DFT results

Within r2SCAN, AcKSe2 in R-3m (-1% biaxial strain in the (0001) plane) is found to have a cell length a of 4.530 Å, a lattice constant c of 23.15 Å, a density of 5.135 g/cm^3, an average nearest-neighbor distance of 3.189 Å, a shortest center-to-vertex distance in the K coordination polyhedron of 3.387 Å and a maximum first-shell bond length around potassium of 3.387 Å.
In2GaP2As in I-4m2 was studied in r2SCAN, where its cell length a equals 4.105 Å, its lattice constant c equals 17.56 Å, its density equals 4.897 g/cm^3, its average nearest-neighbor distance equals 2.492 Å, its shortest center-to-vertex distance in the P coordination polyhedron equals 2.417 Å and its maximum first-shell bond length around phosphorus equals 2.550 Å.
CoPd2 in I4/mmm was studied in r2SCAN, where its cell length a equals 2.707 Å, its lattice constant c equals 11.29 Å, its density equals 10.91 g/cm^3, its average nearest-neighbor distance equals 2.615 Å and its smallest interatomic separation equals 2.615 Å.
InGa3As2Sb2 in P-4m2 was studied in HSE06, where its cell length a equals 4.251 Å, its lattice constant c equals 12.05 Å, its density equals 5.471 g/cm^3, its average nearest-neighbor distance equals 2.575 Å and its mean As–neighbor distance (4 nearest neighbors) equals 2.577 Å.
Within rVV10, δ-CsPbI3 in Pnma is found to have a cell length a of 10.473 Å, a length of lattice vector b of 4.838 Å and a lattice constant c of 17.782 Å. In the lab, it shows a = 10.455, b = 4.801, c = 17.773 Å (powder X-ray diffraction, on the paper's own axes).
Cu2HgGeS2Te2 in Fmm2 was studied in r2SCAN, where its cell length a equals 8.285 Å, its length of lattice vector b equals 8.332 Å, its lattice constant c equals 11.20 Å, its density equals 6.180 g/cm^3 and its average nearest-neighbor distance equals 2.423 Å.
Within r2SCAN, Ga2AlP2As in Imm2 (+3% biaxial strain in the (010) plane) is found to have a cell length a of 4.026 Å, a length of lattice vector b of 11.56 Å, a lattice constant c of 5.692 Å, a density of 3.803 g/cm^3, an average nearest-neighbor distance of 2.397 Å and a shortest center-to-vertex distance in the As coordination polyhedron of 2.470 Å.
A P substitutional on Ga in zinc-blende GaAs in F-43m (1 of 16 replaced) was studied in r2SCAN, where its cell length a equals 5.685 Å, its mean distance between the dopant and its 4 nearest neighbours equals 2.527 Å and its ΔV_atom/V_atom equals 0.982 %.
Ag2CdPbO4 in I-42m was studied in r2SCAN, where its cell length a equals 4.986 Å, its lattice constant c equals 10.94 Å, its density equals 7.317 g/cm^3, its average nearest-neighbor distance equals 2.165 Å and its mean Ag–neighbor distance (4 nearest neighbors) equals 2.326 Å.
Y8C4Bi in C2/m was studied in r2SCAN, where its cell length a equals 17.54 Å, its length of lattice vector b equals 3.644 Å and its lattice constant c equals 11.95 Å.
HfFePtAl in F-43m was studied in r2SCAN, where its cell length a equals 6.238 Å, its density equals 12.49 g/cm^3, its average nearest-neighbor distance equals 2.701 Å and its smallest interatomic separation equals 2.701 Å.
Within r2SCAN, TaHf7N4 in P3m1 (+0.8% biaxial strain in the (0001) plane) is found to have a cell length a of 3.227 Å, a lattice constant c of 20.42 Å, a density of 13.40 g/cm^3, an average nearest-neighbor distance of 2.253 Å, a shortest center-to-vertex distance in the N coordination polyhedron of 2.217 Å and a maximum first-shell bond length around nitrogen of 2.278 Å.
Within PBEsol, ZnTe in P63/mmc (at 6 gigapascals) is found to have a cell length a of 4.388 Å, a lattice constant c of 6.013 Å, a density of 6.392 g/cm^3, an average nearest-neighbor distance of 2.533 Å, a shortest center-to-vertex distance in the Te coordination polyhedron of 2.533 Å and a maximum first-shell bond length around tellurium of 2.533 Å. As measured, ZnTe (cubic, F-43m) at ambient pressure has a density of 5.67 g/cm³ (single crystal).
delafossite CuInO2 in R-3m was studied in HSE06, where its cell length a equals 3.310 Å, its lattice constant c equals 17.34 Å, its density equals 6.368 g/cm^3, its average nearest-neighbor distance equals 1.924 Å, its shortest center-to-vertex distance in the Cu coordination polyhedron equals 1.838 Å and its maximum first-shell bond length around copper equals 1.838 Å. In the lab, it shows a = 3.292, c = 17.388 Å (delafossite).
Hg2STe in P-4m2 (+3% biaxial strain in the (001) plane) was studied in r2SCAN, where its cell length a equals 4.566 Å, its lattice constant c equals 5.939 Å, its density equals 7.520 g/cm^3, its average nearest-neighbor distance equals 2.681 Å, its shortest center-to-vertex distance in the Hg coordination polyhedron equals 2.636 Å and its maximum first-shell bond length around mercury equals 2.819 Å.
SnGeTe3 in P-31m was studied in r2SCAN+rVV10, where its cell length a equals 7.158 Å and its lattice constant c equals 7.155 Å.
Within PBEsol, a Cu substitutional on Ag in La6AuAg in C2/m (1 of 4 replaced) is found to have a cell length a of 7.467 Å, a length of lattice vector b of 7.523 Å, a lattice constant c of 9.103 Å, a mean distance between the dopant and its 8 nearest neighbours of 3.102 Å and a ΔV_atom/V_atom of -0.951 %.
Within HSE06, chalcopyrite AgGaS2 in I-42d ((110) biaxial strain, ε = -0.8%) is found to have a cell length a of 5.763 Å, a lattice constant c of 10.37 Å, a density of 4.663 g/cm^3, an average nearest-neighbor distance of 2.350 Å, a shortest center-to-vertex distance in the S coordination polyhedron of 2.282 Å and a maximum first-shell bond length around sulfur of 2.566 Å. As measured, unstrained AgGaS2 (chalcopyrite, I-42d) has a = 5.755, c = 10.28 Å (298 K) and a density of 4.72 g/cm³ (X-ray).
Within r2SCAN, ordered K1.5Rb0.5S in P-4m2 (at 0.5 gigapascals) is found to have a cell length a of 5.264 Å, a lattice constant c of 7.443 Å, a density of 2.149 g/cm^3, an average nearest-neighbor distance of 3.213 Å and an avg. NN distance at the K site (4 neighbors) of 3.213 Å.
V3PtN in Pm-3m was studied in r2SCAN, where its cell length a equals 3.910 Å, its density equals 10.05 g/cm^3 and its average nearest-neighbor distance equals 2.117 Å.
A Cd substitutional on In in InNiF6 in R-3 (1 of 4 replaced) was studied in r2SCAN (remark: doubtful: the cells may be in different spin or electronic states, so their differences needn't come from the stated change), where its cell length a equals 4.997 Å, its lattice constant c equals 13.76 Å and its ΔV_atom/V_atom equals -2.946 %.
Within r2SCAN, NiRhF6 in R-3 (+2.4% biaxial strain in the (0001) plane) is found to have a cell length a of 5.033 Å, a lattice constant c of 13.24 Å, a density of 4.727 g/cm^3, an average nearest-neighbor distance of 1.934 Å, a shortest center-to-vertex distance in the F coordination polyhedron of 1.929 Å and a maximum first-shell bond length around fluorine of 1.968 Å.
Within PBEsol, Mn4Al3Si in P4/mmm is found to have a cell length a of 2.838 Å, a lattice constant c of 11.88 Å, a density of 5.706 g/cm^3, an average nearest-neighbor distance of 2.477 Å, a shortest center-to-vertex distance in the Si coordination polyhedron of 2.383 Å and a maximum first-shell bond length around silicon of 2.383 Å.
Within r2SCAN, Rh3NiGa2 in P-3m1 (-3% uniaxial strain along [1-100]) is found to have a cell length a of 4.126 Å, a lattice constant c of 5.204 Å, a density of 10.75 g/cm^3, an average nearest-neighbor distance of 2.504 Å, a shortest center-to-vertex distance in the Rh coordination polyhedron of 2.484 Å and a maximum first-shell bond length around rhodium of 3.049 Å.